Computed values

When the ScTi/a-HfO$_2$ interface is calculated with r2SCAN with HSE06 band edges (remark: a learned potential made the glass; doubtful), the p-type barrier height is 4.52 eV.

When Zn4P6N12Se [I-43m] is calculated with r2SCAN, the wavenumber of the most intense infrared band is 1027 cm-1, the intensity of the strongest IR band is 13083 km/mol, the sum of IR intensities is 27735 km/mol and the ω$_{LO}$,max is 1147 cm-1.

We ran r2SCAN+rVV10 on cubic RbKHgSe [F-43m, No. 216] and found that its electron effective mass is 0.45 m_e.

When C8H17ClF2N3O2P [P-1] is calculated with r2SCAN+rVV10, the E$_{hull}$ is 223 meV per atom, the cohesive energy of the solid is 4.25 eV atom⁻¹ and the mass per unit volume is 1.53 g/cm^3.

When tetragonal Y$_5$Mg$_4$Hf [P4/mmm, No. 123] is calculated with r2SCAN, the mean atoms-in-molecules (AIM) basin volume for Y is 23.0 Å3, the mean atoms-in-molecules (AIM) basin volume for Mg is 30.3 Å3 and the mean atoms-in-molecules (AIM) basin volume for Hf is 39.8 Å3.

We ran r2SCAN+rVV10 on hexagonal Ru$_7$B$_3$ (0001) on top of cubic CdF$_2$ (111) (remark: this method failed a lab check: work of separation) and found that its ideal work of separation is 1.31 J/m².

When Mn5B2P [I4/mcm] is calculated with r2SCAN, the Mn 3d contribution to N(E$_F$) in states per eV per Mn atom is 0.77, the B 2p contribution to N(E$_F$) in states per eV per B atom is 0.094 and the P 3p contribution to N(E$_F$) in states per eV per P atom is 0.26.

We ran r2SCAN+rVV10 on monoclinic TcPoF$_6$ [C2/m, No. 12] and found that its calculated minimum direct energy gap is 1.10 eV and its calculated fundamental gap including spin–orbit effects is 1.83 eV.

When monoclinic C$_{12}$H$_{15}$NO$_8$S [P2$_1$, No. 4] is calculated with r2SCAN+rVV10, the enthalpy of formation is -0.42 eV atom⁻¹.

When the (0001) surface of Pt4ZnGa4Si3 [R3m] is calculated with r2SCAN, the surface energy γ is 0.98 J/m².

When the (311) surface plane of cubic CaIn$_2$O$_4$ [Fd-3m, No. 227] (outermost layer half a plane of In, subsurface 3 O) is calculated with r2SCAN, the surface energy γ is 1.33 J/m².

When trigonal SrAg$_2$Se$_2$ [P-3m1, No. 164] is calculated with HSE06+SOC, the σ$_a$/τ (undoped, 900 K) is 0.00077 ×10¹⁸ per Ω m s and the σ$_{cc}$/τ at zero doping and T = 900 K is 0.00086 ×10¹⁸ per Ω m s.

When the interface of In$_{0.4375}$Ga$_{0.5625}$As$_{0.9375}$Sb$_{0.0625}$ with Al$_{0.125}$Ga$_{0.875}$As$_{0.625}$Sb$_{0.375}$ grown on InP(001) is calculated with HSE06+SOC, the CBM of Al$_{0.125}$Ga$_{0.875}$As$_{0.625}$Sb$_{0.375}$ relative to In$_{0.4375}$Ga$_{0.5625}$As$_{0.9375}$Sb$_{0.0625}$ is 0.465 eV, the VBM of In$_{0.4375}$Ga$_{0.5625}$As$_{0.9375}$Sb$_{0.0625}$ relative to Al$_{0.125}$Ga$_{0.875}$As$_{0.625}$Sb$_{0.375}$ is -0.195 eV, the calculated band gap E$_g$ of In$_{0.4375}$Ga$_{0.5625}$As$_{0.9375}$Sb$_{0.0625}$ is 0.539 eV and the calculated band gap E$_g$ of Al$_{0.125}$Ga$_{0.875}$As$_{0.625}$Sb$_{0.375}$ is 0.809 eV.

When orthorhombic Zr$_2$SeS$_3$ [Pmn2$_1$, No. 31] is calculated with r2SCAN+rVV10, the E$_{hull}$ is 6 meV per atom, the cohesive energy of the solid is 5.72 eV atom⁻¹ and the mass per unit volume is 4.14 g/cm^3.

When the Al-Te pair (AlSi–TeSi) in Si is calculated with r2SCAN, the charge-state transition level (1+/0) referenced to the VBM is 0.72 eV.

We ran r2SCAN+rVV10 on SrAg2Te2 [P-3m1] (remark: elastically unstable) and found that its stiffness matrix element C$_{11}$ is 69.0 GPa, its stiffness matrix element C$_{12}$ is 37.8 GPa, its stiffness matrix element C$_{13}$ is 33.4 GPa, its stiffness matrix element C$_{33}$ is 68.5 GPa, its stiffness matrix element C$_{44}$ is -8.6 GPa and its stiffness matrix element C$_{14}$ is -4.6 GPa.

We ran HSE06 on tetragonal LiTlCd$_2$F$_4$Cl$_2$ [I4mm, No. 107] (at 1 GPa) and found that its calculated band gap is 3.39 eV.

Measurements on AuSn (P63/mmc) find a formation enthalpy of -30.5 kJ/mol (at 273 K, by metal solution calorimetry). When orthorhombic AuSn [Immm, No. 71] is calculated with RPA@r2SCAN (remark: doubtful: it includes the strain energy of another functional's geometry), the enthalpy of formation is -0.06 eV atom⁻¹.

We ran r2SCAN on tetragonal MgFeSn [P4/nmm, No. 129] (spins up-up-down-down) and found that its largest local spin magnetic moment μ$_{spin}$ is 2.654 μ_B.

When monoclinic MgZn$_7$O$_8$ [Cm, No. 8] is calculated with r2SCAN, the enthalpy of formation is -1.79 eV atom⁻¹.

When the Mg-vacancy pair (MgAl–VAl) in theta-Al$_2$O$_3$ is calculated with HSE06 (remark: Mg_Al–v_Al can rearrange into a lower defect), the charge-state transition level (1-/2-) referenced to the VBM is 1.40 eV and the charge-state transition level (1-/2-) under the CBM is 5.17 eV.

We ran r2SCAN on triclinic Dy$_2$Cu(SO$_4$)$_2$(TeO$_3$)$_2$ [P-1, No. 2] (remark: 4f levels left out) and found that its E$_{hull}$ is 0.0 meV per atom, its mass per unit volume is 5.54 g/cm^3, its M$_{tot}$ (excl. 4f) is 0.00 μB per formula unit and its ΔH$_f$ (incl. SOC) is -1.989 eV atom⁻¹.

We ran r2SCAN on orthorhombic Cu$_8$AgAl$_4$ [Pmm2, No. 25] and found that its Cu 3d orbital occupancy per atom is 9.7, its barycentre of the filled part of the Cu 3d band referenced to the Fermi energy is -3.62 eV, its Ag 4d orbital occupancy per atom is 9.8, its barycentre of the filled part of the Ag 4d band referenced to the Fermi energy is -5.16 eV, its Al 3p orbital occupancy per atom is 2.7 and its barycentre of the filled part of the Al 3p band referenced to the Fermi energy is -4.22 eV.

When Al substituting for Si (AlSi) in monoclinic Cu$_2$SiS$_3$ is calculated with r2SCAN with HSE06 band edges, the number of unpaired electrons (q = 0) is 1 and the number of unpaired electrons (q = -1) is 0.00.